Calculated properties

Formula & Symmetry & Case & Theory & Remark & Result & experimental value \\
\hline
huntite-type yttrium aluminum borate & - & - & r²SCAN & without LO-TO splitting & highest phonon wavenumber at q = 0 (without LO–TO splitting) 1351 1/cm & highest zone-centre phonon 1353 cm⁻¹ (powder, IR absorption in KBr) \\
tetragonal TiAgGa₂ & I4̄m2, tetragonal & - & r²SCAN & - & ΔE_f -0.15 eV atom⁻¹ & - \\
monoclinic Cs₂InGaH₄ & P2₁/m, monoclinic & - & r²SCAN & - & ρ 3.85 g cm⁻³; cohesive energy 2.27 eV atom⁻¹ & - \\
monoclinic NaH₂S(SeH) & P2₁, monoclinic & - & rev-vdW-DF2 & - & ΔE_f -0.33 eV atom⁻¹ & - \\
CsNa3I4 & Pm-3m & - & HSE & - & theoretical band gap 4.02 eV & - \\
orthorhombic BaSrPb & Pnma, orthorhombic & - & r²SCAN & - & ρ 5.64 g cm⁻³; energy above the convex hull of competing phases -21 meV atom⁻¹; cohesive energy 2.97 eV atom⁻¹ & - \\
rhombohedral AcSCl & R3̄m, rhombohedral & - & r²SCAN & - & ρ 5.50 g cm⁻³; energy above the convex hull of competing phases -10 meV atom⁻¹; cohesive energy 5.30 eV atom⁻¹ & - \\
LuNbC2 & R-3m & - & r²SCAN & - & magnetization M 0.00 μ_B/atom & - \\
hexagonal ThZr₂I₆ & P6₃/mcm, hexagonal & - & r²SCAN+rVV10 & - & ρ 6.52 g cm⁻³; energy above the convex hull of competing phases 55 meV atom⁻¹; cohesive energy 4.08 eV atom⁻¹ & - \\
cubic Ni₃Be & Pm3̄m, cubic & - & r²SCAN & - & ρ 7.83 g cm⁻³; energy above the convex hull of competing phases 85 meV atom⁻¹; cohesive energy 4.59 eV atom⁻¹; density of states at the Fermi level 0.60 per eV per atom & - \\
tetragonal RuCuAl₂ & P4/mmm, tetragonal & - & r²SCAN & - & wavenumber of the lowest-lying optical phonon at the Brillouin zone centre (negative if imaginary) 147.8 1/cm; phonon-limited basal-plane resistivity at 300 K 7.915 μΩ-cm; phonon-limited resistivity along the c axis at 300 K 10.80 μΩ-cm; λ_ep 0.292; conduction-electron mean free path at 300 K 17.01 nm & - \\
orthorhombic SnSi₂C₃ & Imm2, orthorhombic & (100) facet, thickness t = 8.1 Å & PET-MAD-S 1.6 (machine-learned potential) & - & γ_surf 2.44 J m⁻² & - \\
BaCa2PN & Cc & - & HSE & - & theoretical band gap 1.91 eV & - \\
tetragonal thallium dilead pentabromide & I4/mcm, tetragonal & - & GGA-PBE & - & ΔE_f -0.91 eV atom⁻¹ & - \\
Hf2Pd2GaBi & P-4m2 & - & r²SCAN & - & magnetization M 0.00 μ_B/atom & - \\
SrTiF6 & R-3 & - & r²SCAN+rVV10 & - & magnetization M 0.00 μ_B/atom & - \\